## K<sub>3</sub>Ca<sub>2</sub>UO<sub>6</sub> (C2/m), calculated at 300 K
r²SCAN+U results
lattice thermal conductivity (k<sub>L</sub>): 4.4 W m-1 K-1
lattice thermal conductivity κ<sub>pure</sub> of isotopically pure material: 4.4 W m-1 K-1
κ<sub>L</sub> at 100 nm grain size: 3.1 W m-1 K-1
phonon thermal diffusivity D<sub>ph</sub>: 2.0 mm²/s
isochoric heat capacity per unit volume: 2.21 MJ/(m³ K)
anharmonic phonon line width in % of frequency (heat-capacity-weighted average): 1.9

## Sc<sub>2</sub>Rh (Fd-3m)
r²SCAN results
reflectance dip wavelength: 410 nm
reflectance at the dip: 49 %

## NiFe<sub>2</sub>(PO<sub>4</sub>)<sub>2</sub> (P2<sub>1</sub>)
HSE results
size of the largest magnetic moment inside any iron atomic sphere: 3.50 μ_B
size of the largest magnetic moment inside any nickel atomic sphere: 1.74 μ_B

## Si(001)/NiSi(001) heterointerface with C atoms occupying Si sites, 1.12 x 10^14 cm^-2
HSE results
remark: another sort of site lies lower; the contact is strongly strained; an idealized interface; the same calculation in r2SCAN failed its lab check
segregation energy relative to bulk silicon: -1.02 eV
segregation energy from bulk NiSi: -3.53 eV
impurity energy in bulk NiSi relative to bulk silicon: 2.51 eV

## Ba<sub>3</sub>As<sub>2</sub>S<sub>8</sub> (R-3m)
r²SCAN+rVV10 results
volume: 26.3 A^3/atom

## Sr<sub>3</sub>CuRhO<sub>6</sub>(11-1) surface (C2/c), outermost layer Sr, subsurface Sr and 2 O, from the bulk band edges
r²SCAN results
surface ionisation energy: 2.66 eV

## AgTeSe<sub>3</sub> (C2/m)
HSE06 with spin–orbit coupling results
intrinsic Seebeck coefficient along the least conductive principal axis at 300 K: -287 uV/K
intrinsic Seebeck coefficient along the least conductive principal axis at 600 K: -222 uV/K
intrinsic Seebeck coefficient along the least conductive principal axis at 900 K: -208 uV/K

## SrYGa<sub>3</sub>O<sub>7</sub> (Cmm2), electron transport
r²SCAN with spin–orbit coupling results
thermoelectric power (TEP) at 900 K with doping of 1e+18 per cubic centimetre: -519 uV/K
thermoelectric power (TEP) at 900 K with doping of 1e+19 per cubic centimetre: -322 uV/K
thermoelectric power (TEP) at 900 K with doping of 1e+20 per cubic centimetre: -144 uV/K

## LaCeAg2O2Te2 (P4mm)
r²SCAN shifted to the HSE06 gap results
calculated absorption onset energy minus bandgap: 0.14 eV
direct absorption onset at α = 10 μm⁻¹: 3.97 eV
direct absorption coefficient at 589 nm: 0.00 per μm
limiting efficiency of a 0.5-micrometre-thick solar cell based on the direct absorption spectrum: 7.7 %

## GdThAu2 (Pmn21)
r²SCAN results
main component V<sub>zz</sub> of the EFG tensor at Gd: 7.65 ×10²¹ V/m²
asymmetry parameter of the electric field gradient at Gd: 0.42
absolute value of the nuclear quadrupole coupling constant of gadolinium: 235 MHz
highest ν<sub>NQR</sub>(Gd): 121 MHz
main component V<sub>zz</sub> of the EFG tensor at Th: 20.7 ×10²¹ V/m²
asymmetry parameter of the electric field gradient at Th: 0.12

## xieite (FeCr<sub>2</sub>O<sub>4</sub>)
r²SCAN+U results
incompressibility: 210 GPa
experiment: FeCr2O4 (normal spinel, Fd-3m): bulk modulus 184.8 GPa (literature compression study)

## Hg<sub>3</sub>GeO<sub>4</sub> (P1), +1.5% biaxial strain in (100), no Poisson relaxation
TASK results
calculated lowest direct band-gap energy E<sub>dir</sub>: 3.047 eV

## BeZnGe<sub>2</sub>As<sub>4</sub> (I-42m), Be<sub>Ge</sub> center, under the most favorable growth conditions for the defect
r²SCAN with HSE06 band edges results
remark: further charges may be stable
E<sub>form</sub> at the VBM (q = 0): 1.30 eV
E<sub>form</sub> at the VBM (q = -1): 1.32 eV
E<sub>form</sub> at the VBM (q = -2): 1.42 eV

## ordered PtSe<sub>0.25</sub>S<sub>0.75</sub> (P-4m2)
r²SCAN results
m<sub>h</sub>* (Fröhlich model): 1.2 mₑ
Fröhlich effective mass for electrons: 0.97 mₑ

## Tl<sub>2</sub>FeTiO<sub>6</sub> (R3)
r²SCAN+U results
DOS at the Fermi level (SOC included): 0.14 per eV per atom

## P15S2 (P-1)
r²SCAN+rVV10 results
exfoliation energy normalised by in-plane area: 23.4 meV/Å^2

## BiGaZrO<sub>5</sub> (Pbam)
r²SCAN+rVV10 results
magnetization M: 0.00 Bohr magnetons per atom

## ZnIn<sub>2</sub>Sn (P4/mmm)
r²SCAN results
DOS(E<sub>F</sub>): 0.45 per eV per atom

## Rb<sub>2</sub>TlNp<sub>2</sub>O<sub>7</sub> (P-1)
r²SCAN+U results
per-atom electron population of the occupied Rb(4p) states: 5.9
DOS-weighted average of E − E<sub>VBM</sub> over occupied Rb 4p states: -10.16 eV
per-atom electron population of the occupied Tl(6s) states: 1.8
DOS-weighted average of E − E<sub>VBM</sub> over occupied Tl 6s states: -3.33 eV
per-atom electron population of the occupied Tl(6p) states: 0.5
DOS-weighted average of E − E<sub>VBM</sub> over occupied Tl 6p states: -3.30 eV

## Zn<sub>2</sub>AlO<sub>2</sub>N (Cmc2<sub>1</sub>), single Al ↔ Zn site swap, charge: 0
r²SCAN results
antisite pair formation energy (nearby sites): 0.76 eV

## Ba2Ag2SbP (P-6m2)
r²SCAN+rVV10 results
volume: 28.5 A^3/atom

## Sc2RuZn2 (I4/mmm)
r²SCAN results
incompressibility: 101 GPa

## KLuZnS<sub>3</sub> (Cmcm)
r²SCAN results
calculated minimum direct energy gap: 3.20 eV

## PtAg<sub>3</sub> (P6<sub>3</sub>/mmc), initial space group P63/mmc
GGA-PBEsol results
volume: 17.7 A^3/atom